Calculated properties

crystal  symmetry  system  method  remark  result  measured
O₆Pr₆S₇Ti₂  P2₁/m  -  r²SCAN  -  mean net atomic charge of Pr from Bader analysis 2.08 e; mean net atomic charge of Ti from Bader analysis 2.16 e; mean net atomic charge of O from Bader analysis -1.30 e; mean net atomic charge of S from Bader analysis -1.28 e  -
half-Heusler CoGeNb  -  -  r²SCAN  -  single-axis rms displacement u_rms (Nb, 298 K) 0.054 Å; single-axis rms displacement u_rms (Co, 298 K) 0.056 Å; single-axis rms displacement u_rms (Ge, 298 K) 0.060 Å  -
LaMn₃O₉Sr₂  C2/c  -  r2SCAN+U  -  Sr 4d contribution to N(EF) in states per eV per Sr atom 0.00; La 5d contribution to N(EF) in states per eV per La atom 0.00; La 4f contribution to N(EF) in states per eV per La atom 0.00; Mn 3d contribution to N(EF) in states per eV per Mn atom 0.024; O 2p contribution to N(EF) in states per eV per O atom 0.005  -
O₂Si  P2₁  -  DD-PBE0  -  computed minimum direct energy gap 10.30 eV  O2Si (P42/mnm): optical gap 8.75 eV (single crystal, 290 K, optical absorption threshold)
B₂Co₂Ta  I4/mmm  (110)-plane biaxial strain: -2.25%  GGA-PBEsol  -  frequency of the lowest Γ-point optical mode (negative values denote imaginary frequencies) 164.3 cm^-1  -
Cl₃HgNp  P1̄  -  r2SCAN+rVV10  -  electron effective mass m* 25.00 mₑ  -
Mg₂SeTe  P3m1  -  HSE  -  computed energy gap 2.63 eV  -
Pd₃SnTe  Pmc2₁  -  r²SCAN  -  mean net atomic charge of Pd from Bader analysis -0.29 e; mean net atomic charge of Sn from Bader analysis 0.74 e; mean net atomic charge of Te from Bader analysis 0.12 e  -
MgCrTiS4  Imma  -  r²SCAN  -  d(log moment)/d(log volume) 0.33; incompressibility K 84.7 GPa  -
Sr₃Nb on a ZrO₂ substrate  -  -  r²SCAN  a learned potential made the glass; this method failed a lab check: effective work function on HfO₂  effective work function (EWF) 3.554 eV  -
C₁₅H₁₈O₄S  P1̄  -  r2SCAN+rVV10  -  E_above_hull 178 meV/atom; cohesive energy 4.77 eV per atom; mass per unit volume 1.44 g cm⁻³  -
AsAuGeSn  R3m  -  r2SCAN+rVV10  -  number of electrons in occupied 4p states per As atom 3.4; centre of gravity of the occupied As 4p states with respect to the Fermi energy -4.36 eV  -
α-AlH₄Na  -  holes in the valence band  r2SCAN + SOC  -  S at carrier concentration 1e+18 cm⁻³ and T = 300 K 760 μV K⁻¹; S at carrier concentration 1e+19 cm⁻³ and T = 300 K 562 μV K⁻¹; S at carrier concentration 1e+20 cm⁻³ and T = 300 K 364 μV K⁻¹; S at carrier concentration 1e+21 cm⁻³ and T = 300 K 172 μV K⁻¹  -
Cd₅SSe₄SnTe  Cm  -  GGA-PBEsol  -  mass per unit volume 6.917 g cm⁻³; avg. NN distance rNN 2.763 Å; lattice parameter a 17.50 Å; lattice parameter b 4.042 Å; c 8.064 Å; angle β between the conventional lattice vectors a and c 103.2 degrees  -
Ag₂O₃Te  P2₁/c  V_Ag center, Wyck. 4e, frac. coords [0.26, 0.75, 0.89]  r2SCAN with HSE06 band edges  further charges may be stable  zero-phonon line for electron capture in charge state 0 2.50 eV; relaxation energy for electron capture in charge state 0 0.80 eV; avg. phonon energy (e⁻ capture at q = 0) 38 meV; classical energy barrier to non-radiative electron capture by the defect in charge state 0 0.90 eV; PL peak position for radiative electron capture by the 0 charge state 1.70 eV; emission linewidth at 300 K for electron capture by the 0 charge state 0.52 eV  -
InNi₃Pd₃Sn  Pm  (010)-plane biaxial strain: -1%  r²SCAN  -  computed energy gap 0.00 eV  -
CaGe₂Zn₆  P4/mmm  -  r²SCAN  -  plasma frequency ωp 5.92 eV; Fermi velocity vF (rms) 10.5 ×10⁵ m/s; ρλ 15.4 ×10⁻¹⁶ Ω m²; ωp,min 5.72 eV; plasma frequency along the direction where it is highest 6.30 eV; best-axis ρλ 14.3 ×10⁻¹⁶ Ω m²  -
AuNi₂Se₃  P3̄m1  -  r²SCAN  -  bare Drude plasma energy 2.68 eV; minimum principal-axis bare plasma energy ħω_p,min 1.88 eV; first (lowest) plasmon energy 19.18 eV; plasmonic figure of merit −ε′/ε″ at 633 nm 0.12; solar absorptivity of the opaque material 42 %; visible transmittance T_vis at a film thickness of 10 nm 21 %  -
PdPt₄S₈  R3̄m  -  r²SCAN  without LO-TO splitting  highest phonon wavenumber at q = 0 (without LO–TO splitting) 345 cm^-1  -
LaO₆Y₃  C2  V_Y center, Wyckoff position 4c at (0.25, 0.03, 0.53)  r2SCAN with HSE06 band edges  -  (+3/+2) defect level above the top of the valence band 0.71 eV; (+3/+2) defect level below the bottom of the conduction band 4.48 eV; (−2/−3) defect level above the top of the valence band 1.70 eV; (−2/−3) defect level below the bottom of the conduction band 3.49 eV  -
F₅SbSn  Pbcm  -  r2SCAN + SOC  -  valence-band spin-splitting energy 0.00 meV; valence-band spin-splitting constant 0.00 eV Å; conduction band spin-splitting energy 0.00 meV; coefficient α of the linear-in-k spin splitting in the conduction band 0.00 eV Å  -
SnTaS3Se  P3m1  -  HSE  doubtful: it includes the strain energy of another functional's geometry  formation energy per atom -0.69 eV per atom  -
a-Si₇₈C₂₂ (density 2.515 g/cm³)  -  -  r2SCAN+rVV10  a learned potential made the glass  minimum thermal conductivity at 300 K (Cahill-Pohl model) 1.2 W/(m·K); Cahill-Pohl minimum thermal conductivity at high temperature 1.6 W/(m·K); longitudinal acoustic (LA) sound velocity vLA 8.24 km/s; transverse sound speed cT 5.00 km/s  -
CsF₆TcTl  P4₂nm  -  r2SCAN shifted to the HSE06 gap  -  long-wavelength index of refraction 1.56; high-frequency dielectric constant ε∞ 2.43; n(589 nm) 1.58; long-wavelength Δn 0.016; Δn(589 nm) 0.017; constringence 45  -